DFT results

| crystal | space group | case | theory | remark | computed electronic band gap [eV] | measured |
|---|---|---|---|---|---|---|
| trigonal sodium lithium zinc sulfide (NaLiZnS<sub>2</sub>) | P3m1 | - | r2SCAN0 | - | 4.09 | NaLiZnS2 (alloy, P-3m1): band gap = 3.41 eV (UV-Vis transmission) |
| monoclinic silver bismuth selenide (Ag<sub>5</sub>BiSe<sub>6</sub>) | C2/m | - | HSE | - | 0.00 | - |
| trigonal Ba<sub>3</sub>AgSb<sub>2</sub>O<sub>9</sub> | P-3m1 | - | HSE | - | 0.00 | - |
| Ag3VS4 | C2/c | - | HSE | - | 1.23 | - |
| tetragonal TaRu<sub>2</sub>Au intermetallic | P4/mmm | - | HSE | - | 0.00 | - |
| tetragonal ScMgTl<sub>2</sub> intermetallic | P4/mmm | - | r²SCAN | - | 0.00 | - |
| monoclinic ordered RbVBr<sub>1.5</sub>Cl<sub>1.5</sub> | Pm | - | GGA-PBEsol | not the ground state; doubtful: the gap is so narrow that the bands may be crossed or inverted | 0.06 | - |
| rhombohedral Sb<sub>2</sub>S<sub>2</sub>Te | R-3m | under biaxial strain of +1.5% in the (0001) plane | DFT-LDA | - | 0.60 | - |